Simulation summary

1. Rb3FeO3 (C2/m): HSE largest absolute integrated magnetization in any Fe atomic sphere 3.70 Bohr magnetons, largest absolute integrated magnetization in any O atomic sphere 0.22 Bohr magnetons
2. cubic YbNaRb2Br6 (Fm-3m, cubic): HSE largest absolute integrated magnetization in any Yb atomic sphere 0.98 Bohr magnetons
3. monoclinic PtFeCa2O6 (P21/c, monoclinic): HSE largest absolute integrated magnetization in any Fe atomic sphere 3.97 Bohr magnetons, largest absolute integrated magnetization in any Pt atomic sphere 0.34 Bohr magnetons, largest absolute integrated magnetization in any O atomic sphere 0.18 Bohr magnetons
4. NaLiMnO3 (C2/m): HSE largest absolute integrated magnetization in any Mn atomic sphere 2.67 Bohr magnetons
5. monoclinic Co4CdO8 (C2/m, monoclinic): HSE largest absolute integrated magnetization in any Co atomic sphere 1.01 Bohr magnetons
6. monoclinic MoVO2 (Pc, monoclinic): HSE largest absolute integrated magnetization in any Mo atomic sphere 1.74 Bohr magnetons, largest absolute integrated magnetization in any V atomic sphere 1.53 Bohr magnetons
7. K2V3O8 (P4bm): HSE largest absolute integrated magnetization in any V atomic sphere 0.68 Bohr magnetons; vs measured: ordered moment = 0.72 μB (single crystal, for V, 1.6 K, single-crystal neutron diffraction)
8. trigonal VYCsBr6 (P312, trigonal): HSE largest absolute integrated magnetization in any V atomic sphere 2.60 Bohr magnetons
9. orthorhombic FeBa2TlO5 (Cmc21, orthorhombic): HSE largest absolute integrated magnetization in any Fe atomic sphere 3.73 Bohr magnetons, largest absolute integrated magnetization in any O atomic sphere 0.23 Bohr magnetons
10. Rb4PtO4 (I4/m): HSE largest absolute integrated magnetization in any Pt atomic sphere 0.71 Bohr magnetons, largest absolute integrated magnetization in any O atomic sphere 0.32 Bohr magnetons
11. cubic BiPd4La (F-43m, cubic): HSE largest absolute integrated magnetization in any Pd atomic sphere 0.23 Bohr magnetons, largest absolute integrated magnetization in any Bi atomic sphere 0.17 Bohr magnetons
12. monoclinic Ce2KBr6 (C2/m, monoclinic): HSE largest absolute integrated magnetization in any Ce atomic sphere 1.29 Bohr magnetons
13. (NH4)2Mn3(P2O7)2·2H2O (P21/c): HSE largest absolute integrated magnetization in any Mn atomic sphere 4.27 Bohr magnetons
14. Ca2MgTcO6 (P21/c): HSE largest absolute integrated magnetization in any Tc atomic sphere 0.54 Bohr magnetons
15. rhombohedral CeNa2CsBr6 (R3, rhombohedral): HSE largest absolute integrated magnetization in any Ce atomic sphere 0.99 Bohr magnetons
16. monoclinic ZrCuTe2 (P21/m, monoclinic): HSE largest absolute integrated magnetization in any Zr atomic sphere 0.27 Bohr magnetons